Simulation summary

formula; symmetry; system; method; remark; result; lab value
BiPFe2O6; No. 160; collinear AFM, moments changing sign from one (10-11) plane to the next; GGA-PBEsol; -; largest local spin magnetic moment μ_spin 3.693 μ_B; -
Cd4Pd2Tb; No. 69; -; r2SCAN meta-GGA; -; V/N 20.1 A^3/atom; -
VCs2F6; No. 139; -; r2SCAN+U; -; heat of formation -3.18 eV/atom; -
Hf2TiNi9; R-3m; -; r2SCAN meta-GGA; -; "mass per unit volume 10.59 g cm⁻³; energy relative to the most stable decomposition products 16 meV per atom; cohesive energy (E_coh) 5.41 eV/atom; total density of states (TDOS) at EF 0.27 per eV per atom"; -
VP; P-6m2; -; phonons alone in r2SCAN, at 300 K; -; mean free path of conduction electrons at room temperature with the r2SCAN meta-GGA 13.3 nm; -
HgTaS2; P63/mmc; -; r2SCAN meta-GGA; -; "smallest principal value of ħω_p 1.41 eV; fraction of incident solar radiation absorbed by a flat surface 63 %; visible light transmission (VLT) at 200 nm film thickness 1 %"; -
SnPbI6; No. 146; two-dimensional structure, 1 monolayer; DFT-LDA; -; energy of cleavage 0.18 J/m^2; -
BeLiP; No. 187; -; HSE06 hybrid DFT; -; theoretical electronic band gap 0.00 eV; -
antifluorite K2PtCl6; Fm-3m; -; r2SCAN meta-GGA; -; V/N 26.0 A^3/atom; volume 24.95 Å³/atom (8 K, diffraction)
BaZn(CO3)2; P63/m; -; r2SCAN meta-GGA; -; "mass per unit volume 4.30 g cm⁻³; cohesive energy (E_coh) 5.57 eV/atom"; -
ilmenite-type LiAsO3; -; biaxial ε∥ = +1.6%, (0001) plane; GGA-PBEsol; -; static k value 11.2; -
La2SbAs2; No. 129; -; r2SCAN meta-GGA; -; net magnetization 0.00 μ_B/atom; -
CaSrH2F2; No. 11; -; optB86b-vdW; -; "mass per unit volume 3.34 g cm⁻³; energy relative to the most stable decomposition products 43 meV per atom"; -
WUO6; No. 148; -; HSE06+D3; -; "theoretical direct band gap 3.41 eV; mass per unit volume 7.58 g cm⁻³; energy relative to the most stable decomposition products 95 meV per atom"; -
WS2–20% MoS2 solid solution with 10^17.5 cm⁻³ Ta doping, grown at 1025 °C (anion share 0.7); -; -; VASP (PBEsol); -; "log10 of the hole concentration in cm⁻³ 17.19; chemical-potential supersaturation -1.57 eV"; -
CuLuSrTe3; No. 63; -; r2SCAN meta-GGA; -; theoretical direct band gap 1.16 eV; -
LiZnAs; P4/nmm; -; r2SCAN meta-GGA; -; "ε_inf 10.20; lowest zone-center optical phonon frequency 82 1/cm; ω_max(Γ) with LO–TO splitting 360 1/cm; frequency of the softest polar mode 127 1/cm; static birefringence 1.88"; -
MnF; No. 166; -; HSE06 hybrid DFT; -; V/N 15.3 A^3/atom; -
wurtzite MgTe; P63mc; +2% uniaxial strain along [1-100]; GGA-PBEsol; -; theoretical direct gap Eg,dir 2.317 eV; unstrained MgTe (β, wurtzite, P63mc): band gap 3.49 eV (direct)
H|Ge4|H with 5.5×10¹² holes per cm²; -; -; Quantum ESPRESSO (PBE, charged gate); -; "bandgap Stark shift -34 meV; gate voltage -0.169 V"; -
AlGaAsSb; No. 160; ε_[0001] = +0.5%, uniaxial; HSE06@PBE; -; theoretical direct gap Eg,dir 1.023 eV; -
Y2Re4SiGeC2; Amm2; -; MS2; doubtful: it includes the strain energy of another functional's geometry; heat of formation -0.32 eV/atom; -
MgGeO4H2; No. 14; pH: 13; a Pourbaix diagram (r2SCAN+rVV10, with tabulated energies of ions and oxides); -; "Pourbaix decomposition energy at pH 13 and 1.23 V 0.03 eV/atom; fraction of atoms, not counting oxygen and hydrogen, that pass into solution or the gas phase at pH 13 and a potential of 1.23 V 50 %; volume of O-bearing solid corrosion products normalized to the volume of material consumed (pH 13, 1.23 V) 0.6"; -
In3Y2N5; No. 63; -; r2SCAN meta-GGA; -; "mass per unit volume 6.27 g cm⁻³; cohesive energy (E_coh) 4.68 eV/atom"; -